Computed values

## C15 Al2La
r2SCAN meta-GGA results
atomic volume: 22.4 A^3/atom

## Ga2SiSe4 (I222)
r2SCAN meta-GGA results
atomic volume: 26.9 A^3/atom

## cuprite (red copper oxide), +1.5% axial strain in the [001] direction
PET-OMat-S (machine-learned potential) results
atomic volume: 13.1 A^3/atom
experiment: unstrained Cu2O (Pn-3m): volume = 12.96 Å³/atom (diffraction)

## Ge2Sb2Se5 (Cm)
PET-OMat-S (machine-learned potential) results
atomic volume: 27.2 A^3/atom

## Si2B2O7 (C2), spin-unpolarized
r2SCAN meta-GGA results
atomic volume: 15.5 A^3/atom

## HfTiNbN3 (I4mm)
PET-MAD-S 1.6 (machine-learned potential) results
atomic volume: 10.8 A^3/atom

## CsLiZnO2 (I-4m2)
r2SCAN meta-GGA results
atomic volume: 15.2 A^3/atom

## uranic oxide (Cmcm)
r2SCAN+rVV10 results
atomic volume: 14.3 A^3/atom
experiment: UO3 (Pm-3m): volume = 18.06 Å³/atom (diffraction)

## hexagonal close-packed yttrium, biaxial ε_∥ = +0.5%, (0001) plane
r2SCAN meta-GGA results
atomic volume: 33.8 A^3/atom
experiment: unstrained Y (P63/mmc): volume = 33.79 Å³/atom (diffraction)

## CsCl-type AlIr
DFT (PBE) results
atomic volume: 13.7 A^3/atom

## BeSO4 (I-4)
PET-OMat-S (machine-learned potential) results
atomic volume: 12.3 A^3/atom
experiment: volume = 11.59 Å³/atom (diffraction)

## CaMg2Sb2 (P-3m1)
DFT (PBEsol) results
atomic volume: 27.9 A^3/atom
experiment: volume = 28.51 Å³/atom (diffraction)

## WSiAs (P4/nmm)
DFT (PBE) results
atomic volume: 15.7 A^3/atom

## LaMnPN (P4/nmm)
r2SCAN meta-GGA results
atomic volume: 15.0 A^3/atom

## boron fluoride oxide (Pmn21)
r2SCAN meta-GGA results
atomic volume: 9.1 A^3/atom

## Li3IrO4 (P-1)
r2SCAN meta-GGA results
atomic volume: 9.0 A^3/atom

## divanadium pentoxide (P1), spin-unpolarized
r2SCAN meta-GGA results
atomic volume: 11.8 A^3/atom
experiment: V2O5 (Pmmn): volume = 12.65 Å³/atom (diffraction)

## anti-CdCl2-type dicesium oxide, at 1.5 gigapascals
DFT-LDA results
atomic volume: 27.6 A^3/atom
experiment: Cs2O (R-3m) at ambient pressure: volume = 33.10 Å³/atom (diffraction)

## antiperovskite potassium auride oxide
MACE-MPA-0+D3(BJ) (machine-learned potential) results
atomic volume: 27.6 A^3/atom
experiment: volume = 28.78 Å³/atom (diffraction)

## CsBiSe2 (R-3m)
PET-OMAD-S (machine-learned potential) results
atomic volume: 33.0 A^3/atom

## Al6P5N (P31m)
PET-OMAD-S (machine-learned potential) results
atomic volume: 18.3 A^3/atom

## L21 YPd2In
DFT (PBEsol) results
atomic volume: 18.7 A^3/atom

## Zr2Nb6C7 (Fm-3m)
r2SCAN meta-GGA results
atomic volume: 12.4 A^3/atom

## InMo3Se3 (P63/m)
r2SCAN meta-GGA results
atomic volume: 22.8 A^3/atom

## Th3CoAl3Si2 (P-62m)
r2SCAN meta-GGA results
atomic volume: 20.7 A^3/atom

## SrCaTi2O6 (R3), spin-unpolarized
r2SCAN+rVV10 results
atomic volume: 11.6 A^3/atom

## CuGaI4 (I-4)
r2SCAN meta-GGA results
atomic volume: 37.8 A^3/atom
experiment: volume = 35.91 Å³/atom (diffraction)

## W3Mo (P4/mmm)
CHGNet 0.3.0 (machine-learned potential) results
atomic volume: 16.1 A^3/atom

## tantalum oxydichloride (C2/m)
HSE06+D3 results
atomic volume: 19.4 A^3/atom

## Fe3GeN (I4/mcm), spin-unpolarized
r2SCAN meta-GGA results
atomic volume: 10.0 A^3/atom

## Li3Pb2 (P4/mmm)
r2SCAN meta-GGA results
atomic volume: 21.6 A^3/atom

## β-cobalt(II) pyroarsenate (C2/m)
r2SCAN meta-GGA results
atomic volume: 11.8 A^3/atom
experiment: Co2As2O7 (P-1): volume = 11.81 Å³/atom (295 K, diffraction)